monoclinic TlPbBiS₃ (P2₁/m, No. 11) | DFT-r2SCAN | r2SCAN band gap before spin-orbit correction: 0.80 eV
Zn2PN3 (Cmc21) | DFT-r2SCAN | r2SCAN band gap before spin-orbit correction: 3.12 eV [measured: band gap 4.2 eV (powder, N K-edge X-ray emission and absorption spectroscopy)]